Calculated properties

At the PET-OMAD-S (machine-learned potential) level, anti-CdI2-type Ta<sub>2</sub>C (at 3 GPa) shows a lowest q = 0 optical phonon frequency ν<sub>opt</sub> (minus sign if imaginary) of 119.6 cm^-1, an isotropically averaged linear thermal expansion coefficient (TEC) at 300 K of 5.234 ppm/K, a CTE perpendicular to c at 300 K of 5.651 ppm/K, a c-axis coefficient of thermal expansion (CTE) at 300 K of 4.399 ppm/K, a mean Gruneisen parameter ⟨γ⟩ (300 K) of 1.587 and a constant-pressure heat capacity (Cp) at 300 K of 59.31 J/(mol K). In the lab, Ta2C (P-3m1) at ambient pressure shows a linear thermal expansion coefficient of 7.8 10⁻⁶/K and a heat capacity of 60.95 J/(mol K) (298.15 K).
According to PET-OMAD-S (machine-learned potential), CuPt-ordered In<sub>0.5</sub>Al<sub>0.5</sub>P has a lowest q = 0 optical phonon frequency ν<sub>opt</sub> (minus sign if imaginary) of 69.11 cm^-1, an isotropically averaged linear thermal expansion coefficient (TEC) at 300 K of 3.739 ppm/K, a mean Gruneisen parameter ⟨γ⟩ (300 K) of 0.517, a constant-pressure heat capacity (Cp) at 300 K of 43.62 J/(mol K) and an entropy at 298.15 K of 53.82 J/(mol K).
At the PBEsol level, hexagonal K-Sn-Bi compound KSnBi (P6<sub>3</sub>mc) shows a lowest q = 0 optical phonon frequency ν<sub>opt</sub> (minus sign if imaginary) of 30.22 cm^-1, an isotropically averaged linear thermal expansion coefficient (TEC) at 300 K of 20.08 ppm/K, a CTE perpendicular to c at 300 K of 7.184 ppm/K, a c-axis coefficient of thermal expansion (CTE) at 300 K of 45.88 ppm/K, a mean Gruneisen parameter ⟨γ⟩ (300 K) of 1.152 and a constant-pressure heat capacity (Cp) at 300 K of 75.06 J/(mol K).
At the PET-OMAD-S (machine-learned potential) level, K2AgP (Cmcm) shows a lowest q = 0 optical phonon frequency ν<sub>opt</sub> (minus sign if imaginary) of 72.34 cm^-1, an isotropically averaged linear thermal expansion coefficient (TEC) at 300 K of 28.87 ppm/K, a mean Gruneisen parameter ⟨γ⟩ (300 K) of 1.393, a constant-pressure heat capacity (Cp) at 300 K of 99.32 J/(mol K) and an entropy at 298.15 K of 162.80 J/(mol K).
According to PBEsol, Heusler AlNi<sub>2</sub>Ti has a lowest q = 0 optical phonon frequency ν<sub>opt</sub> (minus sign if imaginary) of 117.5 cm^-1, an isotropically averaged linear thermal expansion coefficient (TEC) at 300 K of 10.85 ppm/K, a mean Gruneisen parameter ⟨γ⟩ (300 K) of 1.872, a constant-pressure heat capacity (Cp) at 300 K of 94.88 J/(mol K) and an entropy at 298.15 K of 116.44 J/(mol K).
According to PET-OMAD-S (machine-learned potential), hexagonal diamond Sn has a lowest q = 0 optical phonon frequency ν<sub>opt</sub> (minus sign if imaginary) of 26.80 cm^-1, an isotropically averaged linear thermal expansion coefficient (TEC) at 300 K of 4.043 ppm/K, a CTE perpendicular to c at 300 K of 7.669 ppm/K, a c-axis coefficient of thermal expansion (CTE) at 300 K of -3.209 ppm/K, a mean Gruneisen parameter ⟨γ⟩ (300 K) of 0.427 and a constant-pressure heat capacity (Cp) at 300 K of 24.22 J/(mol K). When Sn (tetragonal, I41/amd) is measured, the Grüneisen parameter is 2.2 (293 K). When Sn (white, I41/amd) is measured, the linear thermal expansion coefficient is 22 10⁻⁶/K (298 K). When Sn (β (white), I41/amd) is measured, the heat capacity is 26.99 J/(mol K) (298.15 K). When Sn (β, I41/amd) is measured, the linear thermal expansion coefficient is 15.83 10⁻⁶/K (single crystal, in the basal plane, 273 to 293 K) and the linear thermal expansion coefficient is 30.5 10⁻⁶/K (single crystal, along c, 293 K).
According to PET-OMAD-S (machine-learned potential), orthorhombic Nb-Pd compound NbPd<sub>2</sub> (Immm) has a lowest q = 0 optical phonon frequency ν<sub>opt</sub> (minus sign if imaginary) of 129.5 cm^-1, an isotropically averaged linear thermal expansion coefficient (TEC) at 300 K of 10.59 ppm/K, a mean Gruneisen parameter ⟨γ⟩ (300 K) of 2.480, a constant-pressure heat capacity (Cp) at 300 K of 72.96 J/(mol K) and an entropy at 298.15 K of 101.58 J/(mol K).
According to PET-OMAD-S (machine-learned potential), hexagonal Rh-Al compound RhAl<sub>3</sub> (P-6m2) has a lowest q = 0 optical phonon frequency ν<sub>opt</sub> (minus sign if imaginary) of 115.5 cm^-1, an isotropically averaged linear thermal expansion coefficient (TEC) at 300 K of 15.95 ppm/K, a CTE perpendicular to c at 300 K of 17.35 ppm/K, a c-axis coefficient of thermal expansion (CTE) at 300 K of 13.15 ppm/K, a mean Gruneisen parameter ⟨γ⟩ (300 K) of 1.838 and a constant-pressure heat capacity (Cp) at 300 K of 92.76 J/(mol K).
At the PBEsol level, chalcopyrite Ga2PAs (I-42d) shows a lowest q = 0 optical phonon frequency ν<sub>opt</sub> (minus sign if imaginary) of 82.58 cm^-1, an isotropically averaged linear thermal expansion coefficient (TEC) at 300 K of 5.219 ppm/K, a mean Gruneisen parameter ⟨γ⟩ (300 K) of 0.681, a constant-pressure heat capacity (Cp) at 300 K of 90.48 J/(mol K) and an entropy at 298.15 K of 119.08 J/(mol K). Measurements on GaP0.5As0.5 (alloy, F-43m) find a linear thermal expansion coefficient of 5.91 10⁻⁶/K (lattice constant measurements).
According to PBEsol, tetragonal PtS (at 7.5 GPa) has a lowest q = 0 optical phonon frequency ν<sub>opt</sub> (minus sign if imaginary) of 108.5 cm^-1, an isotropically averaged linear thermal expansion coefficient (TEC) at 300 K of 1.895 ppm/K, a c-axis coefficient of thermal expansion (CTE) at 300 K of 4.643 ppm/K, a mean Gruneisen parameter ⟨γ⟩ (300 K) of 0.463, a constant-pressure heat capacity (Cp) at 300 K of 42.38 J/(mol K) and an entropy at 298.15 K of 54.90 J/(mol K). In the lab, PtS (P42/mmc) at ambient pressure shows a heat capacity of 43.4 J/(mol K) (298.15 K, evaluated table of thermochemical data). In the lab, PtS (cooperite, P42/mmc) at ambient pressure shows a standard entropy of 55.1 J/(mol K) (298.15 K).
At the PBEsol level, AgPt (P-3m1) shows a lowest q = 0 optical phonon frequency ν<sub>opt</sub> (minus sign if imaginary) of 41.68 cm^-1, an isotropically averaged linear thermal expansion coefficient (TEC) at 300 K of 11.48 ppm/K, a CTE perpendicular to c at 300 K of 10.77 ppm/K, a c-axis coefficient of thermal expansion (CTE) at 300 K of 12.88 ppm/K, a mean Gruneisen parameter ⟨γ⟩ (300 K) of 2.534 and a constant-pressure heat capacity (Cp) at 300 K of 50.62 J/(mol K).
According to PBEsol, tetragonal indium gallium aluminum antimonide In<sub>2</sub>GaAlSb<sub>4</sub> (P-42m) has a lowest q = 0 optical phonon frequency ν<sub>opt</sub> (minus sign if imaginary) of 39.91 cm^-1, an isotropically averaged linear thermal expansion coefficient (TEC) at 300 K of 4.395 ppm/K, a mean Gruneisen parameter ⟨γ⟩ (300 K) of 0.502, a constant-pressure heat capacity (Cp) at 300 K of 190.48 J/(mol K) and an entropy at 298.15 K of 325.12 J/(mol K).